r2SCAN meta-GGA run on orthorhombic thallium gold telluride TlAuTe [Pbca], (310) surface plane finished: surface energy = 0.15 J m-2
r2SCAN meta-GGA run on InGaN2 [R3m], at 4 GPa finished: a = 3.331 Å, cell parameter along the c axis = 16.48 Å, mass density = 6.689 g cm⁻³, mean nearest-neighbour distance = 1.982 Å, min. In–1NN distance = 2.096 Å, distance from In to its farthest first-shell neighbor = 2.156 Å
DFT-LDA run on hexagonal vanadium tungsten nitride VW5N6 [P-6m2], neutral point defect Vac_W (site 3 of 3), pure-element reservoirs, 48-atom supercell (remark: doubtful: it includes the strain energy of another functional's geometry) finished: formation energy = 0.01 eV
r2SCAN meta-GGA run on orthorhombic La-Co compound LaCo5 [Imma], (011) surface plane, La-terminated, with 2 Co beneath finished: vacuum work function = 2.72 eV
r²SCAN with spin–orbit coupling run on Sb2TeS2 [R3m], electrons (remark: The undoped crystal's own electrons and holes change the coefficient by 10 μV/K or more up to 10¹⁸ per cm³ at 600 K and up to 10¹⁹ at 900 K, and the second set's often at heavier doping and lower temperature too. Those values, of which some even have their sign reversed, hang on the gap, and on giving electrons and holes the same relaxation time. r2SCAN usually makes a gap too narrow. HSE06 gives these bands a gap of 0.70 eV) finished: maximum power factor per unit relaxation time (PF/τ) for Seebeck magnitudes ≥ 100 μV/K at room temperature = 3.7 ×10¹⁰ W/(m K² s), maximum power factor per unit relaxation time (PF/τ) for Seebeck magnitudes ≥ 100 μV/K at 600 K = 9.4 ×10¹⁰ W/(m K² s)
DFT (PBEsol) run on orthorhombic B1 C1 Ta1 V1 [Cmcm] finished: net magnetic moment μ = 0.00 Bohr magnetons per atom
r2SCAN meta-GGA run on orthorhombic La-Pd-Sn compound La2PdSn3 [Pmm2] finished: spectral reflectance R(λ) at 450 nm = 50 %, spectral reflectance R(λ) at 550 nm = 48 %, spectral reflectance R(λ) at 633 nm = 53 %, spectral reflectance R(λ) at 650 nm = 53 %
r²SCAN+rVV10 with HSE06 band edges run on monoclinic strontium aluminum arsenide Sr3Al2As4 [C2/c], point defect Al_i, in the growth limit that most favours this defect finished: energy of defect formation with the Fermi level at the gap centre = 2.63 eV
HSE06 hybrid DFT run on cubic palladium silicide PdSi2 [Fm-3m] finished: frequency of the lowest Γ-point optical mode (negative values denote imaginary frequencies) = 250.9 1/cm
r2SCAN meta-GGA run on tetragonal La-Sc-Mg compound La5ScMg4 [P4/mmm] finished: scandium site moment = 0.09 Bohr magnetons
r2SCAN meta-GGA run on monoclinic potassium europium palladium oxide KEuPdO3 [C2/m] finished: elastic constant C46 = 4.0 GPa
r2SCAN meta-GGA run on genthelvite (Zn4Be3Si3O12S), 600 K finished: third-order anharmonic force in classically sampled thermal configurations as a percent of the harmonic force = 20, four-phonon percentage of the total scattering rate of heat-carrying phonons = 10, wave-like tunneling share of κL in percent = 8
r2SCAN meta-GGA run on cubic barium calcium bismuth oxide Ba2CaBiO6 [Fm-3m] finished: number of electrons in occupied 5p states per Ba atom = 5.9, Ba 5p-band center vs. EF (occupied states) = -10.80 eV, number of electrons in occupied 6s states per Bi atom = 0.9, Bi 6s-band center vs. EF (occupied states) = -7.92 eV, number of electrons in occupied 6p states per Bi atom = 1.0, Bi 6p-band center vs. EF (occupied states) = -3.37 eV
r²SCAN+rVV10 with HSE06 band edges run on orthorhombic lanthanum copper gallium selenide La2CuGaSe5 [Cmc2_1], point defect Si_Ga, in the growth limit that most favours this defect finished: energy of defect formation with the Fermi level at the gap centre = 0.93 eV
r²SCAN shifted to the HSE06 gap run on orthorhombic strontium hafnium oxide Sr2HfO4 [Pbam] finished: n (E ∥ a, λ = 589 nm) = 1.91, refractive index nb at 589 nm = 1.91, c-axis refractive index at 589 nm = 1.96
r2SCAN meta-GGA run on rhombohedral silver cobalt fluoride Ag6CoF12 [R-3] finished: net magnetic moment μ = 0.16 Bohr magnetons per atom
DFT (PBEsol) run on rhombohedral Hf-Nb compound Hf2Nb5 [R-3m] finished: theoretical energy band gap = 0.00 eV
r²SCAN+rVV10, from the optical spectrum run on orthorhombic neodymium hafnium sulfide NdHf3S6 [Cmcm] finished: intraband plasma frequency = 4.06 eV
HSE06 hybrid DFT run on Rb2InGe4As7 [P21/m] finished: theoretical energy band gap = 0.85 eV
r²SCAN+D3(BJ)-ATM+SOC run on wurtzite InAs [P63mc] finished: cell volume per atom = 28.1 Å^3/atom [experiment: InAs (F-43m): volume 27.79 Å³/atom (diffraction)]
r²SCAN+rVV10 run on CuInSiTe4 [I-4] finished: elastic constant C11 = 53.8 GPa, elastic constant C12 = 18.3 GPa, elastic constant C13 = 29.9 GPa, elastic constant C33 = 46.4 GPa, elastic constant C44 = 28.1 GPa, elastic constant C66 = 19.2 GPa
r2SCAN meta-GGA run on CaLa2GeO6 [R-3] finished: ratio of bulk to shear moduli (K/G) = 2.54, longitudinal acoustic velocity = 5.92 km s⁻¹, S-wave velocity VS = 3.01 km s⁻¹, Debye-averaged speed of sound = 3.37 km s⁻¹, Debye temperature TD = 426 K, minimum lattice thermal conductivity = 1.2 W m⁻¹ K⁻¹
rVV10 run on triclinic C6H12Se2 [P-1] finished: cell volume per atom = 10.3 Å^3/atom
r2SCAN meta-GGA run on Hf2NbVGe2 [Immm] finished: density of states at the Fermi level with spin-orbit coupling = 0.43 per eV per atom
DFT (PBEsol) run on BaLaFeO4 [I4mm] (remark: doubtful) finished: frequency of the lowest Γ-point optical mode (negative values denote imaginary frequencies) = 95.74 1/cm
r²SCAN+rVV10 run on InSnCrF6 [P3] (remark: doubtful) finished: E_form = -2.58 eV atom⁻¹
DD-RSH-CAM run on MgHgSe2 [P-4m2], Hg on Mg's site (remark: further charges may be stable) finished: (+2/0) level relative to the valence band maximum = 0.25 eV, (+2/0) level's depth below the conduction band minimum = 1.74 eV
r²SCAN+rVV10 run on 1T-CrSe2, neutral point defect V_Se, Se-rich regime finished: E_f (unrelaxed) = 1.86 eV, ΔM_net = 0.2 Bohr magnetons
r2SCAN meta-GGA run on tetragonal scandium cobalt rhodium boride Sc2CoRh5B2 [P4/mbm] finished: partial DOS of Sc 3d states at EF per eV and Sc atom = 0.27, partial DOS of Co 3d states at EF per eV and Co atom = 0.85, partial DOS of Rh 4d states at EF per eV and Rh atom = 0.53, partial DOS of B 2p states at EF per eV and B atom = 0.19
r2SCAN meta-GGA run on orthorhombic Ce-Ni-Sn compound CeNiSn2 [Cmcm] finished: mean Ce Bader volume = 23.1 Å^3, mean Ni Bader volume = 16.5 Å^3, mean Sn Bader volume = 26.4 Å^3
r²SCAN+rVV10 run on triclinic C6H7K2NO9S [P-1] finished: energy above the convex hull = 279 meV atom⁻¹, cohesive energy per atom = 4.63 eV atom⁻¹, mass density = 1.95 g cm⁻³
DFT (PBEsol) run on monoclinic tantalum molybdenum vanadium carbide TaMoV2C2 [Pm] finished: density of states within about 0.4 eV of the Fermi energy = 0.547 states/eV per atom